DFT results

At the r²SCAN level, orthorhombic Y₂ZrNiCu₂Al₃ (#38) shows an incompressibility of 101 GPa.
At the HSE06+D3(BJ) level, TeO2 (Aea2) shows a volume of 13.8 Å³/atom. Experiment gives TeO2 (P41212) a volume of 14.66 Å³/atom (diffraction).
At the r²SCAN level, tetragonal CsSbClF₃ (#121) shows a single-crystal elastic constant C11 of 32.3 GPa, a single-crystal elastic constant C12 of 5.3 GPa, a single-crystal elastic constant C13 of 11.1 GPa, a single-crystal elastic constant C33 of 21.6 GPa, a single-crystal elastic constant C44 of 7.3 GPa and a single-crystal elastic constant C66 of 6.3 GPa.
According to HSE06, orthorhombic Pd₄Ga (#65) (remark: without LO-TO splitting) has an ω_max(Γ) of 235 cm^-1.
At the r²SCAN level, PdPt6Zn5 (Immm) shows a DOS(E_F) (with SOC) of 0.34 per eV per atom.
According to PBEsol, the (11-20) surface of rhombohedral CuAlF₆ (#148) (4.8 Å thin film) has a net magnetization of 0.00 μB/atom.
According to r²SCAN, tetragonal GdCu₂O₄ (#88) has a net magnetization of 0.00 μB/atom.
At the r²SCAN level, hexagonal CePtCd (#189) shows a closest Pt–Cd contact distance of 2.79 Å and a closest Ce–Pt contact distance of 3.09 Å.
According to r2SCAN+rVV10, orthorhombic SrCuScTeSe₂ (#63) has a modulus of the copper nuclear quadrupole coupling e²Qq/h of 8.87 MHz, a highest-frequency Cu NQR line of 4.51 MHz, a main component V_zz of the EFG tensor at Sc of 0.94 ×10²¹ V/m², a Sc-site field-gradient asymmetry parameter of 0.06, a modulus of the scandium nuclear quadrupole coupling e²Qq/h of 4.98 MHz and a highest-frequency Sc NQR line of 1.07 MHz.
At the r2SCAN+rVV10 level, monoclinic C₁₀H₂₀Br₂GeS₄ (#13) shows an effective hole mass along a direction tilted 21° from the normal to the b–c plane of 1.1 m₀, a m_h* along b of 3.0 m₀ and a hole effective mass at 3° from [10−1] of 4.3 m₀.
According to r²SCAN, lithium niobate-type magnesium metagermanate has a crystallographic density D_x of 5.08 g/cm3, a signed distance to the hull of all other phases (positive above) of 69 meV/atom and a cohesive energy of the solid of 5.08 eV atom⁻¹. In experiments on MgGeO3 (ilmenite, R-3), the density is 4.97 g/cm³.
At the r2SCAN+rVV10 level, orthorhombic Sr₂MnTe₃ (#62) shows a hole effective mass along c of 1.0 m₀, an a-axis hole effective mass of 1.8 m₀ and a m_h* along b of 2.8 m₀.